Formula	Symmetry	Case	measured	Theory	Remark	Result
monoclinic VAg2O3F	P21/c, No. 14	-	-	r²SCAN	-	electron mass (along b) 3.7 m_e; electron mass (at 19° from the normal to the bc plane) 15 m_e; electron mass (at 19° from c) 40 m_e
monoclinic Lu2Br5F	C2, No. 5	temperature: 300, mass of: F, mass: 126.9	-	Boltzmann equation in PET-MAD, on a structure that the potential relaxed and DFT didn't, with F's mass set to 126.9	-	mean lattice thermal conductivity at 300 K by the Boltzmann equation in a learned potential, with one element's mass changed 0.56 W/(m K); lattice thermal conductivity in its best direction at 300 K by the Boltzmann equation in a learned potential, with one element's mass changed 0.66 W/(m K); lattice thermal conductivity in its worst direction at 300 K by the Boltzmann equation in a learned potential, with one element's mass changed 0.49 W/(m K); ratio of the best direction's lattice thermal conductivity to the worst's at 300 K by the Boltzmann equation in a learned potential, with one element's mass changed 1.36; mean lattice thermal conductivity with one isotope of each element at 300 K by the Boltzmann equation in a learned potential, with one element's mass changed 0.56 W/(m K); mean width of the phonons, as a share of their frequency, at 300 K by the Boltzmann equation in a learned potential, with one element's mass changed 3.17 %
trigonal InCdRbBr6	P312, No. 149	-	-	r2SCAN+rVV10 shifted to the HSE06 gap	-	refractive index at long wavelengths 1.82; electronic permittivity 3.30; refractive index at 589 nm 1.86; birefringence at long wavelengths 0.019; birefringence at 589 nm 0.024; Abbe number 25
trigonal ordered In0.5Ga0.5N	P3m1, No. 156	at 1.5 GPa	In0.5Ga0.5N (alloy, wurtzite, P63mc): band gap 1.75 eV (film, 295 K, optical absorption)	r²SCAN	-	computed band gap 0.69 eV
rhombohedral DyNaSe2	R-3m, No. 166	(10-11) surface, terminated by a half layer of Na, with Se beneath	-	r2SCAN+rVV10	-	outer atoms move out from slab middle (Na) -0.24 Å
Co2Ni3Cu	P-3m1	(0001) surface, 6.1 Å film	-	EAM (force field)	-	surface energy 1.69 J/m²
monoclinic Y4SiPTe2	P2/m, No. 10	-	-	r2SCAN+rVV10	-	states at the Fermi level per eV per atom of its element (Y 4d) 0.45; states at the Fermi level per eV per atom of its element (Si 3p) 0.091; states at the Fermi level per eV per atom of its element (P 3p) 0.046; states at the Fermi level per eV per atom of its element (Te 5s) 0.002; states at the Fermi level per eV per atom of its element (Te 5p) 0.067
rhombohedral Ag3SF	R3, No. 146	-	-	r²SCAN	without LO-TO splitting	highest zone-center phonon frequency 291 cm⁻¹
CsNa3Li12Ge4O16	I4/m	-	-	r²SCAN	-	rms displacement along one axis at 0 K (Cs) 0.040 Å; rms displacement along one axis at 0 K (Na) 0.077 Å; rms displacement along one axis at 0 K (Li) 0.082 Å; rms displacement along one axis at 0 K (Ge) 0.037 Å; rms displacement along one axis at 0 K (O) 0.061 Å
tetragonal Rh5Ca2GeSi2	P4/mbm, No. 127	-	-	r²SCAN	-	interband ε2 (3 eV) 11; interband ε2 (5 eV) 8.8
rhombohedral ScLaSe2	R3m, No. 160	-	-	r²SCAN	-	mean Bader basin volume (La) 25.5 Å³; mean Bader basin volume (Sc) 11.7 Å³; mean Bader basin volume (Se) 30.3 Å³
hexagonal Al4Ca3SrGe4	P-6m2, No. 187	-	-	r²SCAN	-	bulk modulus 52 GPa